Calculations on Cr3SnN (110) (P-4m2, #115) (top layer 2 Cr, then CrSnN) with r2SCAN meta-GGA yield a work function of 3.68 eV.
Calculations on beta-Ga2O3 (C2/m) (+1% uniaxial strain along [010]) with GGA-PBEsol yield an E_strain of 0.848 meV/atom and an axial stress under uniaxial loading (tensile positive) of 2.557 GPa.
Calculations on Ca3ScIn4 (P4/mmm, #123) with r2SCAN meta-GGA yield an average net Bader charge per Ca atom of 1.30 e, an average net Bader charge per Sc atom of 1.36 e and an average net Bader charge per In atom of -1.32 e.
Calculations on Sr3C3Te (P-6m2, #187) with r2SCAN meta-GGA yield a vibrational frequency with the highest IR intensity of 1680 cm^-1, an integrated molar absorption coefficient of the strongest IR band of 3618 km/mol, a total infrared intensity of 5947 km/mol and a frequency of the highest polar LO mode of 1728 cm^-1.
Calculations on CsGdCdO3 (Cmcm) with r2SCAN meta-GGA yield a formation enthalpy of -2.20 eV per atom.
Calculations on Cd2ScTaO6 (P2_1/c, #14) with r2SCAN meta-GGA yield an EFG V_zz (Ta) of 7.56 ×10²¹ V/m², an asymmetry parameter of the electric field gradient at Ta of 0.40, a modulus of the tantalum nuclear quadrupole coupling e²Qq/h of 579 MHz and a highest ν_NQR(Ta) of 122 MHz.
Calculations on the (010) surface of HgZn2Te3 (Cc) (ending in HgZnTe2 over Te) with r2SCAN+rVV10 yield an out-of-plane displacement of outer tellurium atoms (positive away from the slab centre) of 0.21 Å, an out-of-plane displacement of outer mercury atoms (positive away from the slab centre) of -0.55 Å and an out-of-plane displacement of outer zinc atoms (positive away from the slab centre) of -0.60 Å.
Calculations on Y2TeSe (R3m, #160) with r2SCAN+rVV10 yield a reflectivity (450 nm) of 21 %, a reflectivity (550 nm) of 35 %, a reflectivity (633 nm) of 60 % and a reflectivity (650 nm) of 61 %.
Calculations on YScSe3 (Pnma, #62) (at T = 300 K) with r2SCAN meta-GGA yield a lattice heat conductivity of 1.7 W/m·K, a κ_lat without phonon-isotope scattering of 1.7 W/m·K, a phonon thermal conductivity κ_ph in grains of size 100 nm of 1.4 W/m·K, a lattice thermal diffusivity of 1.0 mm²/s, an isochoric heat capacity per unit volume of 1.62 MJ/(m³ K) and a mode-heat-capacity-weighted average anharmonic linewidth as a percentage of frequency of 2.2.
Calculations on Li2RaSiSe4 (I-42m, #121) with r2SCAN meta-GGA yield a formation enthalpy of -1.40 eV per atom.
Calculations on Cs3K2AuAs2 (R-3m, #166) with r2SCAN+rVV10 yield an electron effective mass of 0.29 m₀.
With r2SCAN meta-GGA, we obtain for Sc3Ru2PtGa3 (P-62m) a bulk modulus B of 136 GPa.
Calculations on YSc3S6 (P21/m) with HSE06 + spin-orbit coupling yield an intrinsic electrical conductivity divided by the relaxation time at 900 K of 0.00034 ×10¹⁸ per Ω m s.
With r2SCAN+rVV10 with HSE06 band edges, we obtain for the Mg2Si(110) [Fm-3m]/CaZrO3(100) [Pnma] interface a barrier height for holes going from Mg2Si to CaZrO3 of 4.52 eV and a barrier height for electrons going from CaZrO3 to Mg2Si of -0.57 eV.
Calculations on Ti3Cu2In2 (Cmmm, #65) with r2SCAN meta-GGA yield a Fermi-level density of states of 0.45 per eV per atom.
Calculations on LaSnF7 (P2_1, #4) with r2SCAN meta-GGA yield an electron effective mass of 0.98 m₀.
Calculations on rhombohedral dichromium triselenide with r2SCAN meta-GGA yield an elastic constant C15 of -2.3 GPa.
With r2SCAN meta-GGA, we obtain for wulfenite (lead(II) molybdate) a V/N of 15.0 Å³/atom. In experiments on it, the volume is 14.88 Å³/atom (diffraction).
Calculations on AgCuMgSiTe4 (I-4, #82) with r2SCAN+rVV10 yield a lattice contribution to the thermal conductivity along a at 300 K (Boltzmann transport, r2SCAN functional) of 2.48 W/m·K, a κ_L along b at 300 K (r2SCAN, phonon BTE) of 2.48 W/m·K, a lattice thermal conductivity along [001] at 300 K obtained by solving the BTE with r2SCAN force constants of 1.82 W/m·K, a Λ at κ_cum/κ_L = 0.5 (r2SCAN phonon BTE, 300 K) of 64.1 nm, a mean κ_lat at 300 K with no phonon–isotope scattering (r2SCAN phonon BTE) of 2.30 W/m·K and a 4ph scattering rate Γ_4ph normalised by the total rate for heat-carrying modes at 300 K (BTE with r2SCAN force constants) of 20.7 %.
Calculations on K5U2O4F9 (C2/c, #15) with r2SCAN meta-GGA yield a 2p-projected electron count per O site in the occupied bands of 4.5, an oxygen 2p band centre (filled states only, valence band top at zero) of -1.70 eV, a 2p-projected electron count per F site in the occupied bands of 5.6 and a fluorine 2p band centre (filled states only, valence band top at zero) of -1.96 eV.
With a dielectric-dependent hybrid + spin-orbit coupling, we obtain for the β-Al1.25In0.25Ga0.5O3–β-AlGaO3 heterointerface on a (001) β-Ga2O3 substrate (remark: this method failed a lab check: barrier for holes) a barrier height for holes going from β-Al1.25In0.25Ga0.5O3 to β-AlGaO3 of -0.105 eV.
Calculations on a neutral C vacancy (next to 2 Nb and 4 Ta) in HfTa4Nb2C7 (C2/m) (28-atom cell, from the pure elements) with r2SCAN+SOC (remark: doubtful: it includes the strain energy of another functional's geometry) yield a defect formation energy of 0.68 eV.
With GFN1-xTB (tight binding), we obtain for GeBi2Te4 (R-3m, #166) (uniaxial strain ∥ [0001]: -1.5%, transverse dimensions constant) a wavenumber of the lowest-lying optical phonon at the Brillouin zone centre (negative if imaginary) of -150.5 cm^-1.
With r2SCAN+rVV10, we obtain for Cd2HgZnS4 (Amm2, #38) a calculated minimum direct energy gap of 1.045 eV.
Calculations on Hf2RuPt (Cmcm, #63) with r2SCAN meta-GGA yield an average Bader volume per Hf atom of 13.0 Å^3, an average Bader volume per Ru atom of 20.8 Å^3 and an average Bader volume per Pt atom of 24.9 Å^3.
With r2SCAN meta-GGA, we obtain for KNiTiS3 (P2_1/m, #11) an electron DOS mass m_de of 3.7 m₀, an electron effective density of states (Nc) at 300 K of 1.8e+20 cm⁻³, a spacing of the two lowest conduction bands in the spin channel of the CBM of 0.05 eV, a hole effective mass of 1.4 m₀, an effective hole mass for density of states calculations of 3.4 m₀ and a N_v at 300 K of 1.6e+20 cm⁻³.
Calculations on V2GaN (R-3m) with r2SCAN meta-GGA yield a calculated energy gap of 0.00 eV.
With r2SCANh, we obtain for sylvite (potassium chloride) a formation enthalpy of -2.25 eV per atom. Experiment gives KCl (Fm-3m) a formation enthalpy of -2.25 eV/atom (298 K).
With r2SCAN+rVV10, we obtain for C14H13NO5 (P-1, #2) a 2p-projected electron count per N site in the occupied bands of 1.9 and a nitrogen 2p band centre (filled states only, valence band top at zero) of -7.73 eV.
With HISS, we obtain for MnP-type WP (Pnma) a V/N of 14.2 Å³/atom. Experimentally, it has a volume of 14.39 Å³/atom (diffraction).
With r2SCAN meta-GGA, we obtain for Ba6SrMg5 (Immm, #71) a hyperbolic window width of 0.00 eV and a mean imaginary dielectric constant ε₂ due to interband transitions at wavelengths of 800 to 2500 nm of 28.
With GGA-PBE, we obtain for barite-type potassium chlorate(VII) a V/N of 16.5 Å³/atom. Experimentally, it has a volume of 14.80 Å³/atom (120 K, diffraction).